First-principles data

[r2SCAN+rVV10] ZnAmCl4 (space group #88): average volume per atom = 24.4 A^3/atom
[r²SCAN] SrGaSn3 (space group #12): average volume per atom = 27.9 A^3/atom
[LDA] CaNi3Al2 (space group P6/mmm): average volume per atom = 14.2 A^3/atom
[r²SCAN] TaAu (space group #129): average volume per atom = 17.5 A^3/atom
[AM05] GaAuBi2 (space group R3m), at 6 GPa: average volume per atom = 28.1 A^3/atom
[GGA-PBEsol] Hf2TiO5 (space group #36), P = 2 GPa (remark: doubtful: the cell's symmetry or starting geometry may have kept it from a lower structure): average volume per atom = 13.1 A^3/atom
[GGA-PBEsol] half-Heusler TaFeSb, ε_biax = +2.4% in the (111) plane: average volume per atom = 17.5 A^3/atom
[r²SCAN] CoNi9Cu2 (space group P4/mmm): average volume per atom = 10.7 A^3/atom
[r²SCAN] L21 Ni2HfAl: average volume per atom = 13.8 A^3/atom
[r2SCAN+rVV10] K3YbAt6 (space group #5): average volume per atom = 47.8 A^3/atom
[r2SCAN+rVV10] ScHf2N3 (space group #12): average volume per atom = 11.4 A^3/atom
[r²SCAN] Ti3Cu2Al4 (space group #12): average volume per atom = 15.0 A^3/atom
[r2SCAN+rVV10] MgAuInS2 (space group #129): average volume per atom = 19.2 A^3/atom
[PET-MAD-S 1.6+D3(BJ) (machine-learned potential)] C5H6N2O5 (space group P-1): average volume per atom = 9.1 A^3/atom; vs measured: volume = 9.51 Å³/atom (298 K, diffraction)
[PET-MAD-S 1.6 (machine-learned potential)] MgZrAg (space group #194): average volume per atom = 19.5 A^3/atom
[r²SCAN] Lu2GaSbO7 (space group #74): average volume per atom = 11.7 A^3/atom
[r2SCAN+rVV10] RbAg2AsCl8 (space group P-1): average volume per atom = 25.4 A^3/atom
[r²SCAN] Zr2Rh12P7 (space group P-3): average volume per atom = 14.1 A^3/atom
[GGA-PBEsol] Ce2CuRuSi2 (space group #115): average volume per atom = 18.5 A^3/atom
[r2SCAN+rVV10] Bi3InTe6 (space group #14), without spin polarization: average volume per atom = 35.5 A^3/atom
[HSE06+D3] ZrTiCl4Br4 (space group #2), (2+2) SL: average volume per atom = 30.8 A^3/atom
[r²SCAN] SrSn3O7 (space group #2): average volume per atom = 12.5 A^3/atom
[HSE] B7P2Bi3Sb2 (space group R3m), at 5 GPa: average volume per atom = 16.3 A^3/atom
[r2SCAN+rVV10] Tl3BiI4Br2 (space group #5): average volume per atom = 42.4 A^3/atom